* Pm-3m SrZrO3(110) on Fddd Ag2SO4(011): r2SCAN+rVV10 work of separation 1.30 J/m², shortest distance across 2.27 Å, interface dipole 0.51 eV
* α-quartz SiO2 in P3_221, nearest-neighbor F_i–B_Si pair: hybrid DFT (HSE06) (remark: B_Si–F_i(0) can rearrange into a lower defect; B_Si–F_i can rearrange into a lower defect; F_i(+1) can rearrange into a lower defect; F_i can rearrange into a lower defect) binding energy (positive if they attract) (Fermi level at the valence band's top) 1.47 eV
* LaPtSi in I4_1md: DFT (r2SCAN) reflectance (450 nm) 35 %, reflectance (550 nm) 40 %, reflectance (633 nm) 51 %, reflectance (650 nm) 52 %
* Cr3W2O10 in P4_2nm: r2SCAN+U density 7.20 g/cm³, energy above competing phases 5 meV/atom
* K2LiInAs2 in Cmce: r2SCAN+rVV10 electron effective mass 0.17 m_e
* Sc2Rh2Au in P4/mbm: DFT (r2SCAN) absorption of a small sphere in water (400 to 700 nm) 15 μm²/μm³, absorption of a small sphere in water (700 to 1350 nm) 4.5 μm²/μm³
* Au7As in Fm-3m: DFT (r2SCAN) electrons per atom (filled shells, Au 5d) 9.7, band centre from the Fermi level (filled shells, Au 5d) -4.27 eV, electrons per atom (filled shells, As 4s) 1.9, band centre from the Fermi level (filled shells, As 4s) -10.80 eV, electrons per atom (filled shells, As 4p) 3.5, band centre from the Fermi level (filled shells, As 4p) -4.09 eV
* NaLi2AsS4 in I-42m: DFT (r2SCAN) electron density of states mass 0.65 m_e, effective density of conduction states at 300 K 1.3e+19 per cm³, distance to the next conduction band 2.08 eV, hole mass 2.8 m_e, hole density of states mass 3.9 m_e, effective density of valence states at 300 K 1.9e+20 per cm³
* Au2CuSn in R3m, -0.5% biaxial strain in the (10-10) plane: DFT (PBEsol) lowest optical phonon at the zone centre (negative if imaginary) 80.63 cm⁻¹
* Ba2Mg5In5 in Pmmm: DFT (r2SCAN) states at the Fermi level 0.42 per eV per atom
* cinnabar-type HgSe, ε_biax = -1.5% in the (11-20) plane: HSE06+D3(BJ) (remark: without LO-TO splitting) highest zone-center phonon 227 cm-1 [lab value: unstrained HgSe (F-43m): highest zone-centre phonon = 133 cm⁻¹ (90 K, Raman scattering)]
* Ba3AlF9 in Pnma, Y on Ba's site, site 4c at 0.17 0.25 0.54: r2SCAN with HSE06 band edges (remark: further charges may be stable) transition level above valence band (+1/-1) 8.03 eV, transition level below conduction band (+1/-1) 0.92 eV, transition level above valence band (-1/-2) 8.38 eV, transition level below conduction band (-1/-2) 0.57 eV, transition level above valence band (-2/-3) 8.70 eV